DFT results

Task: estimate the r2SCAN+rVV10 result for K₄ZnP₂ (space group R3̄m, rhombohedral).
Answer: formation energy -0.52 eV/atom

In experiments on RhGa3 (P42/mnm), the formation enthalpy is -179.6 kJ/mol (powder, high-temperature direct synthesis calorimetry).
Q: What does revPBE+D3 give for RhGa₃ (space group P4₂/mnm, tetragonal)?
A: The formation energy is -0.39 eV/atom.

Q: What does HSE06 hybrid DFT give for Ba₂SrMg (space group P4/mmm, tetragonal) (remark: doubtful: it includes the strain energy of another functional's geometry)?
A: The formation energy is -0.03 eV/atom.

Task: estimate the HSE06 hybrid DFT result for Ac₂SH₄ (space group R3̄m, rhombohedral).
Answer: formation energy -1.14 eV/atom

Task: estimate the r2SCAN meta-GGA result for L21 ScAu₂In.
Answer: formation energy -0.69 eV/atom

Q: What does MS-PBEl give for PtCoZnGa (space group F-43m) (remark: not the ground state)?
A: The formation energy is -0.45 eV/atom.

Q: What does rev-vdW-DF2 give for Re₂S₂TeSe (space group Imm2, orthorhombic)?
A: The formation energy is -0.51 eV/atom.

Task: estimate the r2SCAN meta-GGA result for CsAgO (space group I4/mmm, tetragonal).
Answer: formation energy -0.87 eV/atom